Mn3AlC (Pm-3m): calculated and measured properties

### Net moment
| source | value | notes |
|---|---|---|
| revTPSS | 1.57 μB/atom | calculated |
| r²SCAN+rVV10 | 1.868 μB/atom | calculated |
| RPBE | 0.792 μB/atom | calculated |
| optB88-vdW | 1.203 μB/atom | calculated |
| r2SCAN meta-GGA | 0 μB/atom | calculated |
| revPBE | 0.787 μB/atom | calculated |
| DFT-LDA | 0.798 μB/atom | calculated |
| AM05 | 0.798 μB/atom | calculated |
| DFT (PBEsol) | 0.749 μB/atom | calculated |
| rSCAN | 1.516 μB/atom | calculated |
| PW91 | 0.773 μB/atom | calculated |
| WC | 0.731 μB/atom | calculated |
| TPSS | 1.262 μB/atom | calculated |
| DFT (PBE) | 0.778 μB/atom | calculated |
| lab | 0.726 μB | saturation moment per atom, powder, 77 K, Faraday balance |
| lab | 0.75 μB | saturation moment per atom, cubic perovskite |
| lab | 0.72 μB/atom | extrapolated to 0 K, from the saturation magnetisation, on an induction-melted alloy |

### Heat capacity at 300 K
| source | value | notes |
|---|---|---|
| r²SCAN, quasi-harmonic to first order, at constant pressure, with the electrons' part, if any | 106.5 J/(K mol Mn3AlC) | calculated |
| PBEsol, quasi-harmonic to first order, at constant pressure, with the electrons' part, if any | 103.5 J/(K mol Mn3AlC) | calculated |
| lab | 124.4 J/(mol K) | heat capacity, 305.15 K |

### Lattice constant a
| source | value | notes |
|---|---|---|
| DFT (PBE) | 3.8 Å | calculated |
| DFT (PBEsol) | 3.758 Å | calculated |
| r2SCAN meta-GGA | 3.958 Å | calculated |
| lab | 3.869 Å | powder, X-ray diffraction |
| lab | 3.87 Å | perovskite, carbon content x about 1 to 1.2 |
| lab | 3.872 Å | E2_1 |
| lab | 3.856 Å | cubic antiperovskite |